Simulation summary

[GGA-PBE] Li6OS2 (space group Fm-3m, cubic): formation energy = -1.3 eV/atom
[r²SCAN] KAlF4 (space group Amm2): net magnetic moment = 0.0 μB/atom
[WC] γ-titanium monoaluminide (space group P4/mmm, tetragonal), at 20 GPa: resistivity times mean free path, ρλ (in the basal plane) = 7.079 10⁻¹⁶ Ω m², resistivity times mean free path, ρλ (along c) = 9.286 10⁻¹⁶ Ω m²
[HSE] pyrite ferrous disulfide (space group Pa-3, cubic), at 20 GPa: calculated band gap = 1.7 eV
[GGA-PBE] 3C-SiC (space group F-43m), at 9 GPa: hole mass (harmonic mean over directions) = 0.505 m_e; vs experimental value: SiC (3C, F-43m) at ambient pressure: hole mass = 0.45 m_e
[BLYP] VNbCP (space group R3m) (remark: doubtful: it includes the strain energy of another functional's geometry): formation energy = -0.6 eV/atom
[r2SCAN+D4] C2H6O2Se (space group C2/c): volume = 10 Å³/atom; vs experimental value: volume = 10.22 Å³/atom (243 K, diffraction)
[r2SCAN+U] Ta2Ti2Na4O11 (space group R-3m, rhombohedral): density = 4.88 g/cm³, energy above competing phases = 92 meV/atom
[HSE06+D3] BiBaNa (space group Pnma, orthorhombic): formation energy = -1.0 eV/atom
[r²SCAN] YAlO3 (space group R-3c), (01-15) surface: surface energy = 1.8 J/m2
[HSE] CdGaAlTe4 (space group I-4): calculated least direct gap = 2.13 eV
[r2SCAN+U] VTiO4 (space group I4_1md, tetragonal): calculated band gap = 0.8 eV